First-principles data

PET-OMAD-S (machine-learned potential) gives Zr$_2$CN (P4/mmm) an average linear thermal expansion coefficient at 300 K of 6.136 10⁻⁶/K, a Grüneisen parameter at 300 K of 1.639, a heat capacity C$_p$ at 300 K of 77.12 J/(mol K) and an entropy at 298.15 K of 69.96 J/(mol K). DFT-PBEsol gives SnSi$_2$ (I4$_1$/amd) an average linear thermal expansion coefficient at 300 K of 12.31 10⁻⁶/K, a Grüneisen parameter at 300 K of 1.433, a heat capacity C$_p$ at 300 K of 70.80 J/(mol K) and an entropy at 298.15 K of 100.35 J/(mol K). DFT-PBEsol predicts that ordered YSe$_{0.75}$S$_{0.25}$ (Pm-3m) has an average linear thermal expansion coefficient at 300 K of 12.93 10⁻⁶/K, a Grüneisen parameter at 300 K of 1.994, a heat capacity C$_p$ at 300 K of 49.08 J/(mol K) and an entropy at 298.15 K of 71.68 J/(mol K). DFT-PBEsol gives IrPd3 (Pm-3m) an average linear thermal expansion coefficient at 300 K of 9.063 10⁻⁶/K, a Grüneisen parameter at 300 K of 2.362, a heat capacity C$_p$ at 300 K of 101.00 J/(mol K) and an entropy at 298.15 K of 141.80 J/(mol K). DFT-PBEsol predicts that B2 nickel monoaluminide (NiAl) (Pm-3m) has an average linear thermal expansion coefficient at 300 K of 11.80 10⁻⁶/K, a Grüneisen parameter at 300 K of 1.922, a heat capacity C$_p$ at 300 K of 45.90 J/(mol K) and an entropy at 298.15 K of 51.00 J/(mol K). As measured, NiAl (Pm-3m) has a linear thermal expansion coefficient of 15.1 10⁻⁶/K (B2 (CsCl type)), a heat capacity of 45.9 J/(mol K) (300 K) and a standard entropy of 12.93 cal/(mol K) (CsCl type, 298 K). PET-OMAD-S (machine-learned potential) predicts that rock-salt YS (Fm-3m) (at 1.5 GPa) has an average linear thermal expansion coefficient at 300 K of 10.42 10⁻⁶/K, a Grüneisen parameter at 300 K of 1.722, a heat capacity C$_p$ at 300 K of 46.10 J/(mol K) and an entropy at 298.15 K of 58.38 J/(mol K). DFT-PBEsol gives zincblende aluminum phosphide (AlP) an average linear thermal expansion coefficient at 300 K of 2.874 10⁻⁶/K, a Grüneisen parameter at 300 K of 0.448, a heat capacity C$_p$ at 300 K of 41.32 J/(mol K) and an entropy at 298.15 K of 42.46 J/(mol K). Measurements on AlP (F-43m) find a linear thermal expansion coefficient of 4.5 10⁻⁶/K (300 K), a heat capacity of 42 J/(mol K) (298 K) and a standard entropy of 47.3 J/(mol K) (zincblende, 298.15 K). PET-OMAD-S (machine-learned potential) predicts that niobium (Nb) has an average linear thermal expansion coefficient at 300 K of 8.358 10⁻⁶/K, a Grüneisen parameter at 300 K of 1.625, a heat capacity C$_p$ at 300 K of 24.32 J/(mol K) and an entropy at 298.15 K of 37.68 J/(mol K). Measurements on Nb (Im-3m) find a linear thermal expansion coefficient of 7.4 10⁻⁶/K (293 to 473 K), a Grüneisen parameter of 1.7, a heat capacity of 24.71 J/(mol K) (295 K) and a standard entropy of 36.27 J/(mol K) (298 K). PET-OMAD-S (machine-learned potential) gives Cu2InGaTe4 (I-4) an average linear thermal expansion coefficient at 300 K of 8.387 10⁻⁶/K, a Grüneisen parameter at 300 K of 0.897, a heat capacity C$_p$ at 300 K of 194.00 J/(mol K) and an entropy at 298.15 K of 339.84 J/(mol K). PET-OMAD-S (machine-learned potential) predicts that B2 NiGa (Pm-3m) has an average linear thermal expansion coefficient at 300 K of 21.54 10⁻⁶/K, a Grüneisen parameter at 300 K of 2.972, a heat capacity C$_p$ at 300 K of 50.26 J/(mol K) and an entropy at 298.15 K of 72.68 J/(mol K). In the lab, it shows a linear thermal expansion coefficient of 15.7 10⁻⁶/K (293 K, provisional recommended values). DFT-PBEsol gives molybdenum (Mo) an average linear thermal expansion coefficient at 300 K of 5.136 10⁻⁶/K, a Grüneisen parameter at 300 K of 1.692, a heat capacity C$_p$ at 300 K of 23.79 J/(mol K) and an entropy at 298.15 K of 28.85 J/(mol K). Experiment gives Mo (Im-3m) a linear thermal expansion coefficient of 5 10⁻⁶/K (polycrystal, 298 to 373 K, dilatometry), a Grüneisen parameter of 1.55 (298 K, ultrasonic bulk modulus with handbook expansion and heat capacity), a heat capacity of 24.1 J/(mol K) (solid) and a standard entropy of 28.66 J/(mol K) (298 K). PET-OMAD-S (machine-learned potential) gives Cd4Se3S (P-43m) an average linear thermal expansion coefficient at 300 K of 3.353 10⁻⁶/K, a Grüneisen parameter at 300 K of 0.369, a heat capacity C$_p$ at 300 K of 191.20 J/(mol K) and an entropy at 298.15 K of 334.64 J/(mol K). PET-OMAD-S (machine-learned potential) gives rocksalt magnesium sulfide (MgS) (Fm-3m) an average linear thermal expansion coefficient at 300 K of 19.71 10⁻⁶/K, a Grüneisen parameter at 300 K of 1.971, a heat capacity C$_p$ at 300 K of 46.70 J/(mol K) and an entropy at 298.15 K of 50.84 J/(mol K). Experiment gives it a linear thermal expansion coefficient of 14.6 10⁻⁶/K (cubic), a heat capacity of 45.6 J/(mol K) (298.15 K, evaluated compilation) and a standard entropy of 50.3 J/(mol K) (cubic, 298 K). PET-OMAD-S (machine-learned potential) gives palladium (Pd) (at 4 GPa) an average linear thermal expansion coefficient at 300 K of 9.719 10⁻⁶/K, a Grüneisen parameter at 300 K of 2.312, a heat capacity C$_p$ at 300 K of 24.19 J/(mol K) and an entropy at 298.15 K of 34.35 J/(mol K). Experimentally, Pd (Fm-3m) has a heat capacity of 6.1 cal/(mol K) (293 K, constant pressure). Experimentally, Pd (Fm-3m) at ambient pressure has a Grüneisen parameter of 2.23 (derived from expansion, compressibility and heat capacity) and a standard entropy of 37.57 J/(mol K) (298.15 K). Experimentally, Pd (fcc, Fm-3m) at ambient pressure has a linear thermal expansion coefficient of 11.1 10⁻⁶/K (273 to 373 K). PET-OMAD-S (machine-learned potential) predicts that rocksalt titanium carbide (TiC) has an average linear thermal expansion coefficient at 300 K of 4.186 10⁻⁶/K, a Grüneisen parameter at 300 K of 1.188, a heat capacity C$_p$ at 300 K of 35.02 J/(mol K) and an entropy at 298.15 K of 25.94 J/(mol K). In experiments on it, the linear thermal expansion coefficient is 7.6 10⁻⁶/K (298 to 1123 K), the heat capacity is 8.04 cal/(mol K) (293 K) and the standard entropy is 24.74 J/(mol K) (298 K). DFT-PBEsol predicts that ordered HgTe$_{0.25}$S$_{0.75}$ (P-43m) has an average linear thermal expansion coefficient at 300 K of 3.148 10⁻⁶/K, a Grüneisen parameter at 300 K of 0.358, a heat capacity C$_p$ at 300 K of 47.68 J/(mol K) and an entropy at 298.15 K of 93.60 J/(mol K). DFT-PBEsol gives NaCl-type tin arsenide (SnAs) an average linear thermal expansion coefficient at 300 K of 16.30 10⁻⁶/K, a Grüneisen parameter at 300 K of 2.072, a heat capacity C$_p$ at 300 K of 50.66 J/(mol K) and an entropy at 298.15 K of 84.66 J/(mol K). PET-OMAD-S (machine-learned potential) gives B$_2$SbP (P-4m2) an average linear thermal expansion coefficient at 300 K of 4.348 10⁻⁶/K, a Grüneisen parameter at 300 K of 0.854, a heat capacity C$_p$ at 300 K of 68.92 J/(mol K) and an entropy at 298.15 K of 64.36 J/(mol K). DFT-PBEsol gives B2 ruthenium aluminide (RuAl) an average linear thermal expansion coefficient at 300 K of 7.863 10⁻⁶/K, a Grüneisen parameter at 300 K of 1.828, a heat capacity C$_p$ at 300 K of 45.84 J/(mol K) and an entropy at 298.15 K of 50.82 J/(mol K). DFT-PBEsol gives Al2Mo (P4/mmm) an average linear thermal expansion coefficient at 300 K of 4.181 10⁻⁶/K, a Grüneisen parameter at 300 K of 0.712, a heat capacity C$_p$ at 300 K of 67.50 J/(mol K) and an entropy at 298.15 K of 77.58 J/(mol K). Experimentally, Al2Mo (phase not stated) has a linear thermal expansion coefficient of 10.1 10⁻⁶/K. DFT-PBEsol predicts that rocksalt potassium hydride (KH) (remark: doubtful) has an average linear thermal expansion coefficient at 300 K of 34.08 10⁻⁶/K, a Grüneisen parameter at 300 K of 1.090, a heat capacity C$_p$ at 300 K of 38.78 J/(mol K) and an entropy at 298.15 K of 49.92 J/(mol K). As measured, it has a linear thermal expansion coefficient of 31.9 10⁻⁶/K (295 to 543 K, in situ synchrotron powder XRD) and a heat capacity of 37.91 J/(mol K). PET-OMAD-S (machine-learned potential) gives NaCl-type magnesium telluride (MgTe) an average linear thermal expansion coefficient at 300 K of 14.36 10⁻⁶/K, a Grüneisen parameter at 300 K of 1.416, a heat capacity C$_p$ at 300 K of 48.96 J/(mol K) and an entropy at 298.15 K of 81.08 J/(mol K). Measurements on MgTe (hexagonal, P63mc) find a standard entropy of 74.5 J/(mol K) (298 K). PET-OMAD-S (machine-learned potential) gives rocksalt strontium oxide (SrO) an average linear thermal expansion coefficient at 300 K of 12.75 10⁻⁶/K, a Grüneisen parameter at 300 K of 1.512, a heat capacity C$_p$ at 300 K of 46.00 J/(mol K) and an entropy at 298.15 K of 56.62 J/(mol K). Experimentally, it has a linear thermal expansion coefficient of 13.7 10⁻⁶/K (NaCl type, mean coefficient on heating, labelled alpha-1000), a Grüneisen parameter of 1.694 (rock salt, 298 K, thermodynamic, from expansion, bulk modulus and heat capacity), a heat capacity of 45.8 J/(mol K) (300 K) and a standard entropy of 54 J/(mol K) (298 K). PET-OMAD-S (machine-learned potential) gives rocksalt barium sulfide (BaS) (Fm-3m) an average linear thermal expansion coefficient at 300 K of 12.98 10⁻⁶/K, a Grüneisen parameter at 300 K of 1.371, a heat capacity C$_p$ at 300 K of 48.92 J/(mol K) and an entropy at 298.15 K of 80.72 J/(mol K). In the lab, it shows a linear thermal expansion coefficient of 12 10⁻⁶/K (cubic, 298 to 1273 K), a heat capacity of 49.37 J/(mol K) (298 K) and a standard entropy of 18.7 cal/(mol K) (298.15 K, low-temperature calorimetry).